DFT results

At the r²SCAN level, Cs4Au3Cl (I4/mmm) shows a V/N of 47.0 A^3/atom.
At the r²SCAN level, monoclinic SrMoO3(HAsO4)·H2O (C2/c, no. 15) shows a V/N of 12.2 A^3/atom.
According to MACE-MPA-0 (machine-learned potential), orthorhombic La2Ni2Al (Immm, no. 71) has a V/N of 21.1 A^3/atom.
According to r2SCAN+rVV10, orthorhombic Al5Sb3Po3 (Pmm2, no. 25) has a V/N of 31.7 A^3/atom.
At the r²SCAN level, orthorhombic YPb2 (Cmcm, no. 63) shows a V/N of 28.5 A^3/atom. When YPb2 (Cmcm) is measured, the volume is 27.77 Å³/atom (diffraction).
According to r²SCAN, cubic CuZr4S8 (F-43m, no. 216) has a V/N of 21.8 A^3/atom.
According to GGA-PBEsol, Zn5S4Te (R3m) has a V/N of 20.8 A^3/atom.
At the HSE level, TaPbSe2 (P-6m2) shows a V/N of 24.4 A^3/atom. When it is measured, the volume is 23.96 Å³/atom (diffraction).
According to r²SCAN, HfZr7O16 (P1) has a V/N of 11.4 A^3/atom.
According to GAM, hexagonal NbPtZn (P-6m2, no. 187) has a V/N of 15.8 A^3/atom.
According to MACE-MPA-0 (machine-learned potential), scheelite calcium tungstate has a V/N of 13.7 A^3/atom. Measurements on it find a volume of 13.03 Å³/atom (diffraction).
At the MS0 level, tetragonal VRu2Ga (P4_2/mmc, no. 131) shows a V/N of 13.3 A^3/atom.